First-principles data

GW (G0W0@r2SCAN) predicts that CdAg2SiS4 (space group I-42m, no. 121) (start: r²SCAN) has a calculated band gap Eg of 2.27 eV. In the lab, CdAg2SiS4 (Pmn21) shows a band gap of 2.56 eV (powder, diffuse reflectance).
r2SCAN meta-GGA predicts that CuPt3Y2Ge4 (space group P-4m2, no. 115) has a calculated band gap Eg of 0.00 eV.
evGW@r2SCAN predicts that Ag2HgGeS4 (space group I-42m) has a calculated band gap Eg of 1.25 eV.
r2SCAN meta-GGA predicts that Ta3NbRu2 (space group Pm) has a calculated band gap Eg of 0.00 eV.
r2SCAN meta-GGA predicts that RhTi2Zr (space group Immm, no. 71) has a calculated band gap Eg of 0.00 eV.
HSE06 hybrid DFT predicts that C10H8N14O10 (space group P-1, no. 2) has a calculated band gap Eg of 3.37 eV.
r2SCAN meta-GGA gives the (010) surface of InPd4Sb3 (space group Imm2) (5.6 Å film) a calculated band gap Eg of 0.00 eV.
r2SCAN meta-GGA gives Ir4ZrY2Ge3 (space group P-4m2, no. 115) a calculated band gap Eg of 0.00 eV.